Compound & Symmetry & Method & Bulk modulus [GPa] & lab value \\
\hline
Ni7Cu & Fm-3m, No. 225 & r²SCAN & 213 & - \\
La5Sb4Te & Immm, No. 71 & r²SCAN+rVV10 & 58 & - \\
AgBi2Cu3O7 & P2/m & r²SCAN & 106 & - \\
TiIrPtNi & Pmmm & HSE06 & 268 & - \\
CdSb-type zinc monoarsenide & - & r²SCAN & 73 & - \\
kawazulite (Bi2Te2Se) & - & r²SCAN+rVV10 & 30 & Bi2Te2Se (alloy, R-3m): bulk modulus = 38.3 GPa (synchrotron powder diffraction) \\
Cu9Si12CO32F6 & P-1, No. 2 & r²SCAN+U+rVV10 & 44 & - \\
niobium oxytrifluoride & Cmcm, No. 63 & r²SCAN+rVV10 & 72 & - \\
K2Fe(SO4)2·2H2O & P-1, No. 2 & r²SCAN+U & 39 & - \\
ScSe5 & Cmcm, No. 63 & r²SCAN & 21 & - \\
Ta2Ni3Ir3 & Pmmm, No. 47 & r²SCAN & 290 & - \\
GaBAsSb & Pmm2 & PET-OMAD-S (machine-learned potential) & 79 & - \\
Zr2Ru3GeSi3 & Amm2 & GGA-PBEsol & 184 & - \\
TmCo4B & P6/mmm, No. 191 & r²SCAN & 174 & - \\
Ba2MgF6 & P-3m1, No. 164 & GGA-PBEsol & 78 & - \\
Zr2NS & P63/mmc, No. 194 & r²SCAN & 177 & - \\